| formula | symmetry | case | method | average volume per atom [A^3/atom] | measured |
|---|---|---|---|---|---|
| NaTlBi2 | I4/mmm | - | r2SCAN+rVV10 | 29.5 | - |
| Pd | Fm-3m | -1% biaxial strain in the (001) plane | MEAM (force field) | 14.6 | unstrained Pd (Fm-3m): volume 14.75 Å³/atom (diffraction) |
| NbVC | P3m1 | - | r²SCAN | 12.5 | - |
| AlTa | P4/mmm, tetragonal | - | r²SCAN | 16.6 | - |
| Al<sub>3</sub>NiPtCo | P4mm, tetragonal | - | GGA-PBEsol | 12.4 | - |
| B2 RuTi | - | - | LAK | 15.0 | volume 14.42 Å³/atom (diffraction) |
| Cr<sub>3</sub>Ag<sub>4</sub>K<sub>2</sub>O<sub>12</sub> | P1, triclinic | nonmagnetic calculation | r2SCAN+U | 15.8 | - |
| BiPbTh<sub>2</sub>Po<sub>2</sub> | P-4m2, tetragonal | - | r2SCAN+rVV10 | 32.1 | - |